1. Pd5Se2 [C2/c]: r2SCAN meta-GGA volume 16.4 Å³/atom
2. Pt2MnAl [I4/mmm]: r2SCAN meta-GGA volume 14.5 Å³/atom
3. BaAuSn2Ge [I4mm]: r2SCAN meta-GGA volume 26.4 Å³/atom
4. ordered Si0.5Ge0.5O2 [P1], -0.5% biaxial strain in the (100) plane: DFT (PBEsol) volume 13.1 Å³/atom
5. Cr4Al11 [P-1], +3.6% uniaxial strain along [100]: MACE-MPA-0 (machine-learned potential) volume 15.0 Å³/atom
6. PtAl6 [C2/m]: DFT-LDA volume 15.2 Å³/atom
7. Hg3ZnSTeSe2 [Amm2]: r2SCAN meta-GGA volume 28.4 Å³/atom
8. Ti3TaC3 [Cmcm], -1.6% biaxial strain in the (010) plane: PET-MAD-S 1.6 (machine-learned potential) volume 11.4 Å³/atom
9. B-Ta2O5, +1% biaxial strain in the (100) plane: CHGNet 0.3.0 (machine-learned potential) volume 12.6 Å³/atom; vs experiment: unstrained Ta2O5 (Pmmm): volume = 12.73 Å³/atom (diffraction)
10. Nb6AlBi [P4/mmm]: DFT (PBEsol) volume 19.1 Å³/atom
11. Sm3Rh [Pnma]: r2SCAN meta-GGA volume 28.5 Å³/atom
12. Mn6Ni16As7 [Fm-3m]: r2SCAN meta-GGA volume 12.3 Å³/atom; vs experiment: volume = 12.77 Å³/atom (diffraction)
13. YZr2N3 [I4/mmm], +0.5% biaxial strain in the (001) plane: r2SCAN meta-GGA volume 12.9 Å³/atom
14. Zn2Cd3S2Te3 [Imm2]: PET-MAD-S 1.6 (machine-learned potential) volume 28.3 Å³/atom
15. ScPdGa [Pnma]: SevenNet-l3i5 (machine-learned potential) volume 17.7 Å³/atom
16. CuIn2Si2N5 [Cmc21]: r2SCAN+rVV10 volume 12.3 Å³/atom